Calculated properties

According to DFT (PBEsol), KNaSe (#129) has an εs of 9.0.

At the r2SCAN meta-GGA level, O2Sr (#139) shows an εs of 12.3.

At the r2SCAN meta-GGA level, BaO24P6Ti4 (#148) shows an εs of 15.1.

At the DFT (PBEsol) level, AgCuAl2O4 (P-6m2) (-1.2% biaxial strain in the (0001) plane) shows an εs of 10.2.

According to r2SCAN and r2SCAN+rVV10, Cl9Rb3Sc2 (#167) has an εs of 7.2.

At the DFT (PBEsol) level, Li2PtH6 (Fm-3m) (+3.6% biaxial strain in the (001) plane, other dimensions held) shows an εs of 13.5.

According to r2SCAN meta-GGA, Mo2O7Zn (#4) has an εs of 8.2.

At the r2SCAN meta-GGA level, Cr2O8Zr (#31) shows an εs of 14.1.

According to DFT (PBEsol), BaLi2O2 (#164) has an εs of 19.9.

According to r2SCAN+D3(BJ)-ATM, AlCuSe2 (#194) has an εs of 9.8. As measured, AlCuSe2 (I-42d) has a static permittivity of 8.28 (in the basal plane, polarised infrared reflectivity).

At the r2SCAN meta-GGA level, CsCdTlCl6 (P312) (+1.5% biaxial strain in the (0001) plane, other dimensions held) shows an εs of 7.0.

According to DFT (PBEsol), SeZn (#160) (remark: doubtful) has an εs of 10.2. In the lab, SeZn (F-43m) shows a static permittivity of 9.1 (clamped).